At the PBE level, LiAlS<sub>2</sub> (space group No. 92) shows an energy of formation of -1.27 eV per atom.
According to PET-OMAD-S (machine-learned potential), Mg3ScB8 (space group P6/mmm) has an energy of formation of -0.32 eV per atom.
According to PBE, NbPtSn (space group F-43m) has an energy of formation of -0.33 eV per atom.
At the r²SCAN+rVV10 level, SrCdSiS4 (space group Ama2) shows an energy of formation of -1.33 eV per atom.
At the r²SCAN+rVV10 level, rock-salt ErSb (space group Fm-3m) shows an energy of formation of -1.34 eV per atom. When it is measured, the formation enthalpy is -1.13 eV/atom (direct-reaction calorimetry).
According to rev-vdW-DF2, Lu2Se2ClF (space group Cmcm) has an energy of formation of -2.45 eV per atom.
At the r2SCAN level, PdP<sub>2</sub>O<sub>6</sub> (space group No. 53) shows an energy of formation of -1.87 eV per atom.
At the r²SCAN+rVV10 level, Ba(N3)Cl (space group P21/m) shows an energy of formation of -1.15 eV per atom.
According to PBE, scheelite-type CaMoO<sub>4</sub> (space group No. 88) has an energy of formation of -2.56 eV per atom. In the lab, it shows a formation enthalpy of -1546 kJ/mol (tetragonal, 298 K).
According to r²SCAN+U, CsNiCl<sub>3</sub> (space group No. 221) has an energy of formation of -1.51 eV per atom.
According to r2SCAN, Ba<sub>3</sub>W<sub>2</sub>O<sub>9</sub> (space group No. 167) has an energy of formation of -2.92 eV per atom.
According to PBE, CuPtTe<sub>3</sub> (space group No. 160) has an energy of formation of -0.22 eV per atom.
According to r2SCAN, Ge<sub>3</sub>Ir<sub>2</sub>Te<sub>3</sub> (space group No. 148) has an energy of formation of -0.40 eV per atom.
According to r2SCAN, UCuAs<sub>2</sub> (space group No. 129) has an energy of formation of -0.68 eV per atom.
According to r²SCAN+rVV10, Mg<sub>2</sub>NiH<sub>4</sub> (space group No. 121) has an energy of formation of -0.26 eV per atom.
According to PBEsol, otavite (CdCO3) (space group R-3c) has an energy of formation of -1.42 eV per atom. Measurements on it find a formation enthalpy of -749.1 kJ/mol (otavite, 298.15 K).